Compound; Space group; Case; experiment; Functional; Remark; Calculated energy band gap [eV]
ordered KCl0.8I0.2; R-3m; at 4 GPa; -; vdW-DF-cx; -; 4.19
BiYAg2S4; R-3m; -; -; HSE06; -; 1.45
Sr2FeMoO6; C2/m; -; Sr2FeMoO6 (double perovskite, P4/mmm): band gap 0 eV (metallic, no gap); r²SCAN+U; -; 0.67
TbRbS2; R-3m; -; -; HSE06; 4f levels left out; 3.10
KNO3; P63/mmc; -; -; HSE06; -; 4.87
VScO4; Cmcm; -; VScO4 (I41/amd): optical gap 3.49 eV (77 K, lowest band of the luminescence excitation spectrum); r²SCAN; -; 3.44
LiScSe2; Pm; -; -; r²SCAN+rVV10; -; 1.10
SnBi4Te7; P-3m1; -; -; HSE06; -; 0.68
ordered Mg0.75Zn0.25O; I4/mmm; +2.4% biaxial strain in the (001) plane; -; PBE0@PBE; -; 5.12
ZnCN2; C2/c; -; ZnCN2 (I-42d): band gap 4.32 eV (indirect gap); r²SCAN+D4; -; 2.57
AgRuF7; P21/m; -; -; r²SCAN+rVV10; -; 0.80
Na2CN2; C2/m; -; -; HSE06; -; 4.26
AgNO2; Imm2; start: r²SCAN; -; GW (G0W0 from r²SCAN); -; 3.57
KI3; R-3m; -; -; PBE; -; 1.61
ZrLi2F6; C2/c; -; -; HSE06; -; 7.95
AlAs; -; +3% uniaxial strain along [110], other dimensions held; unstrained AlAs (F-43m): band gap 2.16 eV (298 K); LDA; -; 1.18